First-principles data

Q: What does r2SCAN give for CoAgCs3O4 [No. 12]?
A: The highest magnetic moment on any atom is 2.90 Bohr magnetons, the Js is 0.00 T and the energy change from FM to the most stable non-FM ordering is -24 meV per magnetic atom.

Q: What does r2SCAN give for NiMnScSb2 [No. 24]?
A: The highest magnetic moment on any atom is 4.13 Bohr magnetons, the Js is 0.46 T, the abs((N_↑ − N_↓)/(N_↑ + N_↓)) at EF is 47 % and the energy change from FM to the most stable non-FM ordering is 19 meV per magnetic atom.

Q: What does r²SCAN+U give for MnCs3Cl5 [No. 140] (remark: the magnetic order is undecided)?
A: The highest magnetic moment on any atom is 4.31 Bohr magnetons, the Js is 0.18 T and the energy change from FM to the most stable non-FM ordering is 0.0 meV per magnetic atom.

Q: What does PBE give for ZrCuF6 [No. 139]?
A: The highest magnetic moment on any atom is 0.77 Bohr magnetons, the Js is 0.00 T and the energy change from FM to the most stable non-FM ordering is -1 meV per magnetic atom.

Task: estimate the r2SCAN result for Cr3KSeS4 [No. 12].
Answer: highest magnetic moment on any atom 2.80 Bohr magnetons, Js 0.39 T and energy change from FM to the most stable non-FM ordering -34 meV per magnetic atom

Q: What does r2SCAN give for MnCuF5 [No. 2]?
A: The highest magnetic moment on any atom is 3.19 Bohr magnetons, the Js is 0.40 T and the energy change from FM to the most stable non-FM ordering is -44 meV per magnetic atom.

Q: What does r2SCAN give for InGd2Ge2 [No. 127]?
A: The highest magnetic moment on any atom is 7.12 Bohr magnetons, the Js is 0.00 T, the abs((N_↑ − N_↓)/(N_↑ + N_↓)) at EF is 0.0 % and the energy change from FM to the most stable non-FM ordering is -22 meV per magnetic atom.

Q: What does PBE give for GdBa2KS4 [No. 121]?
A: The highest magnetic moment on any atom is 6.91 Bohr magnetons, the Js is 0.35 T and the energy change from FM to the most stable non-FM ordering is 1 meV per magnetic atom.

Q: What does r²SCAN+rVV10 give for alpha-CoI2 [P-3m1]?
A: The highest magnetic moment on any atom is 2.50 Bohr magnetons and the Js is 0.00 T.

Q: What does r2SCAN give for V4O11P2 [No. 2]?
A: The highest magnetic moment on any atom is 1.53 Bohr magnetons, the Js is 0.00 T and the energy change from FM to the most stable non-FM ordering is -2 meV per magnetic atom.

Task: estimate the r2SCAN result for CoFe2B [No. 82].
Answer: highest magnetic moment on any atom 2.58 Bohr magnetons, Js 1.92 T, abs((N_↑ − N_↓)/(N_↑ + N_↓)) at EF 43 % and energy change from FM to the most stable non-FM ordering 111 meV per magnetic atom

Q: What does r²SCAN+U give for CoB2O3F2 [No. 8]?
A: The highest magnetic moment on any atom is 2.59 Bohr magnetons, the Js is 0.00 T and the energy change from FM to the most stable non-FM ordering is -1 meV per magnetic atom.

Q: What does PBE give for Cr2MnZnO6 [No. 146]?
A: The highest magnetic moment on any atom is 2.29 Bohr magnetons, the Js is 0.35 T and the energy change from FM to the most stable non-FM ordering is -37 meV per magnetic atom.

Q: What does r2SCAN give for PtFe3 [No. 223]?
A: The highest magnetic moment on any atom is 3.05 Bohr magnetons, the Js is 2.06 T, the abs((N_↑ − N_↓)/(N_↑ + N_↓)) at EF is 50 % and the energy change from FM to the most stable non-FM ordering is 183 meV per magnetic atom.
Measurements on PtFe3 (Cu3Au (L1_2) type, ordered, Pm-3m) find a saturation moment per atom of 2.2 μB (extrapolated to 0 K, magnetization). Measurements on PtFe3 (ordered fcc, Pm-3m) find an ordered moment of 2.7 μB (for Fe).

Task: estimate the r²SCAN+U result for Sr2FeO4 [I4/mmm] (remark: the magnetic order is undecided).
Answer: highest magnetic moment on any atom 3.48 Bohr magnetons, Js 0.50 T, abs((N_↑ − N_↓)/(N_↑ + N_↓)) at EF 100 % and energy change from FM to the most stable non-FM ordering 3 meV per magnetic atom
In experiments on Sr2FeO4 (I4/mmm), the ordered moment is 2.65 μB (for Fe, 1.8 K, neutron powder diffraction).

Task: estimate the r2SCAN result for PdCuCsF5 [No. 74].
Answer: highest magnetic moment on any atom 0.76 Bohr magnetons, Js 0.00 T and energy change from FM to the most stable non-FM ordering -28 meV per magnetic atom